Simulation summary

- Pt₃Ni₂ in C2/m, no. 12: PBEsol calculated VBM–CBM gap 0.00 eV
- AgIn₂ in P6₃/mmc, no. 194: HSE06 calculated VBM–CBM gap 0.00 eV [experimental value: AgIn2 (C16, I4/mcm): band gap = 0 eV (a metal, no gap)]
- Ba2Ag3Se2S2 in I4/mmm, (100) surface, 7.1 Å film: r2SCAN calculated VBM–CBM gap 0.00 eV
- Cu₂Se in Pn-3m, no. 224: HSE06 calculated VBM–CBM gap 2.84 eV [experimental value: Cu2Se (phase not stated): band gap = 1.2 eV]
- ordered Ga₀.₅Al₀.₅Te in I4/mcm, no. 140: LMBJ calculated VBM–CBM gap 0.60 eV
- Sc₂ZrRu in Cmcm, no. 63: r2SCAN calculated VBM–CBM gap 0.00 eV
- Na₂SeO₄ in Cmcm, no. 63: G0W0 with spin-orbit coupling calculated VBM–CBM gap 7.46 eV
- PuFeGeH2 in Cmcm: HSE06 calculated VBM–CBM gap 0.00 eV
- Li₂AgBiCl₆ in R3, no. 146: r2SCAN calculated VBM–CBM gap 3.41 eV
- YZn₃Ru₂ in Cmmm, no. 65: HSE06 calculated VBM–CBM gap 0.00 eV
- BiRhI₆ in C2, no. 5: r2SCAN calculated VBM–CBM gap 1.24 eV
- Y3MgAlS7 in P63: HSE06 calculated VBM–CBM gap 3.52 eV
- Al2Si2O7 in C2/c: GW (G0W0 from r2SCAN) calculated VBM–CBM gap 8.88 eV
- MgMnRu2 in R-3m: HSEsol calculated VBM–CBM gap 0.00 eV
- Sc4PtGa12 in Im-3m: r2SCAN calculated VBM–CBM gap 0.00 eV
- HgGa4As4S in R3m: HSE06 calculated VBM–CBM gap 1.16 eV
- K₂SnI₄ in Cmmm, no. 65: HSE06 calculated VBM–CBM gap 3.10 eV
- Dy3Au3Bi4 in I-43d: HSE06 (remark: 4f levels left out) calculated VBM–CBM gap 0.70 eV
- Rb₂NaRhI₆ in P-3m1, no. 164: optB88-vdW calculated VBM–CBM gap 1.07 eV
- CuCd₃ in P4₂/mnm, no. 136: HSE06 calculated VBM–CBM gap 0.00 eV
- C₁₅H₂₆O₃S in P1, no. 1, at a pressure of 0.5 GPa: GW (G0W0 from HSE06) calculated VBM–CBM gap 7.42 eV
- RbSr2NbO5 in Immm: HSE06 calculated VBM–CBM gap 4.33 eV
- AgZn₂GaSe₄ in Pm, no. 6: r2SCAN calculated VBM–CBM gap 0.00 eV
- CaFeOS in P2₁, no. 4, +2.4% (100) biaxial strain: HSE06 calculated VBM–CBM gap 2.91 eV [experimental value: unstrained CaFeOS (polar hexagonal layered, CaZnOS type, P63mc): band gap = 1.43 eV (powder, diffuse reflectance UV-visible spectroscopy)]
- MgMn2O4 in I41/amd: HSE06 calculated VBM–CBM gap 3.14 eV
- HoGaO3 in Pnma: r2SCAN (remark: 4f levels left out) calculated VBM–CBM gap 4.79 eV
- Sc₃C₂Cl in P-3m1, no. 164: r2SCAN+rVV10 calculated VBM–CBM gap 0.76 eV
- NbVO₄ in I4₁md, no. 109: HSE06 calculated VBM–CBM gap 2.39 eV
- Fe₆In₅Pb in Immm, no. 71: HISS calculated VBM–CBM gap 0.00 eV
- As₄S₃ in P2₁/m, no. 11: an optimally tuned hybrid with spin-orbit coupling calculated VBM–CBM gap 3.40 eV
- In8Sb2AsP3 in Pm: r2SCAN calculated VBM–CBM gap 0.00 eV
- Cs₃P₇ in P4₁, no. 76: an optimally tuned hybrid with spin-orbit coupling calculated VBM–CBM gap 3.88 eV